Mg0.75V0.25S [Fm-3m, cubic], random substitutional alloy by r2SCAN meta-GGA → average volume per atom 17.2 A^3/atom
rhombohedral SrC2O2N2 [R3c, rhombohedral] by r2SCAN meta-GGA → average volume per atom 12.2 A^3/atom [experiment: volume 12.28 Å³/atom (diffraction)]
orthorhombic NiSrF4 [Cmc2_1, orthorhombic] by r2SCAN meta-GGA → average volume per atom 13.3 A^3/atom
orthorhombic perovskite InYO3, under 1.5 GPa pressure by PET-MAD-S 1.6+D3(BJ) (machine-learned potential) → average volume per atom 12.7 A^3/atom [experiment: InYO3 (P63cm) at ambient pressure: volume 13.86 Å³/atom (diffraction)]
trigonal UHg2RbCl6 [P-3m1, trigonal] by r2SCAN+rVV10 → average volume per atom 34.5 A^3/atom
AlPd3 [Pm-3m] by r2SCAN meta-GGA → average volume per atom 14.5 A^3/atom
Sr2CuO2Se [P4/mmm] by HSE06 hybrid DFT → average volume per atom 17.8 A^3/atom
1T-PtTe2 by r2SCAN-L → average volume per atom 26.5 A^3/atom [experiment: volume 24.43 Å³/atom (diffraction)]
alpha-ZrI2 by r2SCAN+rVV10 → average volume per atom 32.2 A^3/atom [experiment: volume 31.61 Å³/atom (diffraction)]
orthorhombic Au4TiMg [Cmmm, orthorhombic] by HSE12 → average volume per atom 16.9 A^3/atom
tetragonal InKGe4Se10 [I-4, tetragonal] by r2SCAN+rVV10 → average volume per atom 35.8 A^3/atom
trigonal GaAuP2Se6 [P-31c, trigonal] by r2SCAN+D3(BJ) → average volume per atom 23.3 A^3/atom
orthorhombic NiIrFeV [Pmmm, orthorhombic], -0.5% biaxial strain parallel to (001) by r2SCAN meta-GGA (remark: doubtful) → average volume per atom 12.4 A^3/atom
C7H10F6O3 [P21] by r2SCAN+rVV10 → average volume per atom 9.0 A^3/atom
La2Rh3SnGe4 [P-4m2] by r2SCAN meta-GGA → average volume per atom 19.7 A^3/atom
tetragonal GaAgPtPd [I4/mmm, tetragonal], -2% biaxial strain parallel to (001) by DFT (PBEsol) → average volume per atom 14.8 A^3/atom